Q: What does GGA-PBEsol give for HfMnB4 [Pbam] (compare: mixture)?
A: The V0 (PBEsol) is 8.53 Å3/atom, the formation energy calculated with the PBEsol functional is -0.733 eV/atom and the PBEsol max. site moment is 0.00 μ_B.

Q: What does GGA-PBEsol give for Ba2Ga2O5 [Pbca] (compare: mixture)?
A: The V0 (PBEsol) is 15.59 Å3/atom and the formation energy calculated with the PBEsol functional is -2.373 eV/atom.

As measured, CaMn2O4 (Pbcm) has a volume of 10.82 Å³/atom (20 K, diffraction).
Task: estimate the GGA-PBEsol result for CaMn2O4 [Fdd2] (compare: structure).
Answer: V0 (PBEsol) 11.58 Å3/atom, formation energy calculated with the PBEsol functional -2.095 eV/atom and PBEsol max. site moment 2.93 μ_B

Q: What does GGA-PBEsol give for Zr2Ir2SbAs [P-4m2] (compare: mixture)?
A: The V0 (PBEsol) is 19.80 Å3/atom and the formation energy calculated with the PBEsol functional is -0.921 eV/atom.